Computed values

## Nb2AuSn in I4/mmm, No. 139, (101) slab, terminated by half a plane of Sn, with Nb beneath
r²SCAN results
work function: 4.13 eV

## Sc2Mn3Ir in C2/m, No. 12, (20-1) slab
r²SCAN results
work function: 3.13 eV

## PdAlO2 in R-3m, No. 166, (01-12) slab
r²SCAN results
work function: 4.99 eV

## A15 Zr3Sn in Pm-3n, (100) surface, ending in half a plane of Zr over Zr2Sn
r²SCAN results
work function: 3.59 eV

## CoNi3Cu2 in Pmn2_1, No. 31, (100) slab, film thickness 6.2 Å
HSE06 results
remark: doubtful
work function: 4.27 eV

## Pu3Si2 in P2_1/c, No. 14, (10-1) slab, Pu-terminated, with Pu and 2 Si beneath
r²SCAN results
work function: 3.04 eV

## Pd6AuZn2, (010) film, about 11 Å thick ({001} on the underlying tetragonal axes)
HISS results
work function: 4.91 eV

## VW3 in Fm-3m, No. 225, (110) slab
r²SCAN results
work function: 4.80 eV

## Zr2NbIn, (110)-oriented slab, ca. 12 Å thick, outermost indium exchanged for lead
rev-vdW-DF2 results
work function: 4.52 eV

## NiTi2Te4 in C2/m, (001) surface
r²SCAN results
work function: 4.63 eV

## GaMo4Te4Se4 in F-43m, No. 216, (311) slab, Mo-terminated, with 2 Se and Mo beneath
r²SCAN results
work function: 4.11 eV

## TiFeRuSi in P4/nmm, No. 129, (100) slab, NSP calculation
r²SCAN results
work function: 4.41 eV

## GdFe4Al8 in I4/mmm, No. 139, (100) slab, Al-terminated, with Al and 4 Fe beneath
r²SCAN results
work function: 4.34 eV

## AgMn3Cr8S16 in R3m, (10-11) surface, ending in half a plane of S over S
r²SCAN results
work function: 5.21 eV

## Y6Pt13Al4 in Im-3m, No. 229, (110) slab, Y2Pt3Al2-terminated, with 2 Y beneath
r²SCAN results
work function: 4.20 eV

## YNiGa2 in Cmcm, No. 63, (001) slab, Ga-terminated, with YNi beneath
r²SCAN results
work function: 4.24 eV

## W3MoTe2Se4S2 in P3m1, No. 156, (0001) slab, S-terminated, with W, S, Se and Mo beneath
r2SCAN+rVV10 results
work function: 4.90 eV

## Rh in Fm-3m, No. 225, (110) slab, Rh-terminated, with Rh beneath
r²SCAN results
work function: 4.49 eV
lab value: work function = 4.8 eV ((110) face)

## LaMgCu2 in P6_3/mmc, No. 194, (0001) slab, Cu-terminated, with Mg beneath
r²SCAN results
work function: 3.64 eV

## Ti3Rh2Pt in Cmmm, No. 65, (110) slab, terminated by half a plane of Rh, with Ti and Pt beneath
r²SCAN results
work function: 3.93 eV

## Zr2V2C3 in C2/m, No. 12, (31-1) slab
r²SCAN results
work function: 3.84 eV

## Nb2CP MAX phase, (10-12) slab
PBEsol results
work function: 3.60 eV

## WPtAu in P4/nmm, No. 129, (100) slab, film thickness 6.9 Å
BLYP results
work function: 4.55 eV

## Ba2TmCu3O6 in P4/mmm, No. 123, (102) slab, O-terminated, with Cu (out of CuO), O and Ba beneath
r²SCAN results
work function: 3.90 eV